Calculated properties

1. Na2U2S5 in Cmce: r2SCAN meta-GGA energy above hull (E_hull) 52 meV atom⁻¹, atomization energy per atom 4.79 eV per atom, mass per unit volume 5.60 g cm⁻³, SOC-corrected formation energy -1.701 eV per atom
2. zinc-blende GaAs in F-43m, As on Ga's site next to Cu on Ga's site: r2SCAN meta-GGA lowest calculated energy vs. the NN pair (charge 0, separation 5.67 Å) 0.41 eV
3. Nb2TiGe6 in #21: r2SCAN meta-GGA C44 102 GPa, C55 102 GPa, C66 119 GPa
4. Ba2GeTe2Se2 in #11, Se on the Ge site, at the chemical potential limit most favorable to the defect: r2SCAN+rVV10 with HSE06 band edges (remark: further charges may be stable) defect formation energy of the +2 charge state for EF at the valence band edge 1.84 eV, defect formation energy of the +1 charge state for EF at the valence band edge 1.98 eV, defect formation energy of the 0 charge state for EF at the valence band edge 1.93 eV
5. Al2Au2Pd3 in #12: r2SCAN meta-GGA density of states at the Fermi level with spin-orbit coupling 0.31 per eV per atom
6. SnLa3Na3S8 in #166: r2SCAN+rVV10 effective mass of electrons in the (001) plane 0.32 m0, electron effective mass along [001] 0.86 m0
7. film of NiSi2 on GaSb (110): r2SCAN with HSE06 band edges (remark: this method failed a lab check: a barrier's change between two contacts on one III–V crystal; this method failed a lab check: a barrier's change between two nitrides or other such compounds on Si or Ge) n-type SBH 0.508 eV, p-type SBH 0.0296 eV
8. UAuTlTe3 in #11: r2SCAN+rVV10 saturation magnetisation μ_0M_s 0.12 T, spin polarization P at the Fermi energy 74 %
9. CdCl2-type nickel chloride in #166: HSE06+D3 (remark: D3 may have made this false) a 3.453 Å, c 17.058 Å [measured: a = 3.483, c = 17.4 Å (diffraction)]
10. Ba3SeO6 in #148: PET-OMat-S+D3(BJ) (machine-learned potential) B0 99 GPa
11. C6H12S2 in #2, at a pressure of 1 GPa: optB88-vdW theoretical band gap Eg 2.19 eV
12. Sr3Mo2N6 in Imm2, at 600 K: r2SCAN meta-GGA κL 3.3 W/(m K), isotope-pure lattice thermal conductivity (LTC) 3.3 W/(m K), κph with boundary scattering for 100 nm grains 2.7 W/(m K), lattice thermal diffusivity 1.4 mm²/s, volumetric heat capacity at constant volume 2.40 MJ/(m³ K), heat-capacity-weighted anharmonic phonon linewidth as a percentage of frequency 4.1
13. Mg2CdO3 in Cc: r2SCAN meta-GGA Frohlich constant for electrons 1.11, electron polaron binding energy 80 meV, e⁻ polaron eff. mass 0.39 m0, hole–LO-phonon Fröhlich coupling αh 4.66, polaron binding energy Ep (holes) 356 meV, average ħω_LO 71 meV
14. CdBaNH in #186: HSE06 hybrid DFT theoretical minimum vertical band gap 2.237 eV, optical transition energy (median) 5.246 eV
15. WMo5 in P-3m1: HSE12s (remark: doubtful: the k-mesh, or the interpolation on it, may be too coarse) DOS near EF (about ±0.2 eV) 0.350 states/eV per atom
16. fluorite CaF2 (111)/orthorhombic GeSe (100) heterostructure: r2SCAN+rVV10 with HSE06 band edges valence band step from GeSe to CaF2 -4.90 eV, conduction band step from GeSe to CaF2 3.27 eV